{"compound": "scandium aluminate perovskite", "space_group": "Pnma, orthorhombic", "system": "C_O center (site 1 of 2), 8.33% C", "method": "GGA-PBEsol", "remark": "doubtful: two programs disagree under PBEsol", "maximum local spin moment [μB]": 0.997}
{"compound": "Sr2CuF8", "space_group": "C2/m", "method": "GAM", "maximum local spin moment [μB]": 0.496}
{"compound": "CrAsSe4", "space_group": "C2/m", "system": "spins parallel", "method": "rev-vdW-DF2", "maximum local spin moment [μB]": 2.347, "D(E) averaged from about 0.4 eV below to about 0.4 eV above EF [states/eV per atom]": 0.532, "near-EF spin polarization [%]": 23.40}
{"compound": "BeCuF4", "space_group": "P2_1/c, monoclinic", "method": "WC", "maximum local spin moment [μB]": 0.728}
{"compound": "SrMoGeO5", "space_group": "C2/c, monoclinic", "method": "LDA", "remark": "doubtful: the moment doesn't fit the electron count, so bands are partly filled on this k-mesh", "maximum local spin moment [μB]": 1.217}
{"compound": "GaAl5PAs5", "space_group": "R3, rhombohedral", "system": "V_As^0 center (site 1 of 3), 24-atom cell", "method": "r²SCAN", "maximum local spin moment [μB]": 0.079}
{"compound": "CoVO4", "space_group": "Cmcm, orthorhombic", "system": "(100) surface plane, 8.1 Å film", "method": "HISS", "remark": "doubtful", "maximum local spin moment [μB]": 0.815}
{"compound": "CsRb3Cd2Sn2", "space_group": "Pm", "system": "neutral Rb vacancy (site 1 of 3), 32-atom cell", "method": "B1WC", "maximum local spin moment [μB]": 0.138}
{"compound": "SrCuNiF6", "space_group": "C2, monoclinic", "method": "HLE16", "maximum local spin moment [μB]": 1.651}
{"compound": "Sr2Mn2OTe2F2", "space_group": "I4/mmm, tetragonal", "method": "LDA+U", "maximum local spin moment [μB]": 4.480}
{"compound": "NiPtF6", "space_group": "R-3, rhombohedral", "method": "HSE06", "maximum local spin moment [μB]": 1.804}
{"compound": "Pb2NiF6", "space_group": "P-3m1, trigonal", "method": "r²SCAN", "maximum local spin moment [μB]": 1.738}
{"compound": "Sr2CoZnO2Se2", "space_group": "P3m1, trigonal", "system": "-1.5% uniaxial strain along [11-20]", "method": "r²SCAN+rVV10", "remark": "not the ground state", "maximum local spin moment [μB]": 2.328, "strain energy per atom [meV per atom]": 1.219, "σ_uniaxial (tensile > 0) [GPa]": -1.296}
{"compound": "sodium nickelate", "space_group": "P2_1/c, monoclinic", "system": "+1.5% shear strain between [100] and [010]", "lab value": "unstrained NaNiO2 (monoclinic Jahn-Teller distorted layered structure, C2/m): ordered moment 1 μB (powder, for Ni, neutron diffraction)", "method": "HSE06", "maximum local spin moment [μB]": 0.894, "strain energy per atom [meV per atom]": 0.424, "shear stress [GPa]": 0.935}
{"compound": "CsK2RhO2", "space_group": "I4/mmm", "method": "LDA", "maximum local spin moment [μB]": 1.276}
{"compound": "MoVS4", "space_group": "P-6m2, hexagonal", "method": "HSE06", "maximum local spin moment [μB]": 1.087}
{"compound": "TiVO4", "space_group": "Pmc21", "method": "HSE03", "maximum local spin moment [μB]": 1.038}
{"compound": "Cs2FeBrF6", "space_group": "I4/mmm, tetragonal", "system": "-1.2% uniaxial strain along [110]", "method": "rMS-RPBEl", "maximum local spin moment [μB]": 2.761}
{"compound": "Sc2CuO4", "space_group": "P4/ncc, tetragonal", "method": "r²SCAN", "remark": "not the ground state", "maximum local spin moment [μB]": 0.601}
{"compound": "Ni4SnSiO8", "space_group": "F-43m, cubic", "method": "vdW-DF", "maximum local spin moment [μB]": 1.568}
{"compound": "K2CuVSe4", "space_group": "Fddd, orthorhombic", "system": "(100) surface plane, 6.9 Å film", "method": "HSE06", "remark": "doubtful: the run may have ended in a false, metastable or unconverged electronic or spin state", "maximum local spin moment [μB]": 2.339}
{"compound": "FePd2Cu", "space_group": "I4/mmm", "system": "spins up-up-down-down", "method": "rMGGAC", "maximum local spin moment [μB]": 3.482}
{"compound": "LiCeS2", "space_group": "R-3m, rhombohedral", "method": "HSE03", "maximum local spin moment [μB]": 0.980}
{"compound": "La2MnZnAs2S2", "space_group": "P-4m2, tetragonal", "system": "+0.5% biaxial strain in the (100) plane", "method": "r²SCAN", "maximum local spin moment [μB]": 4.042}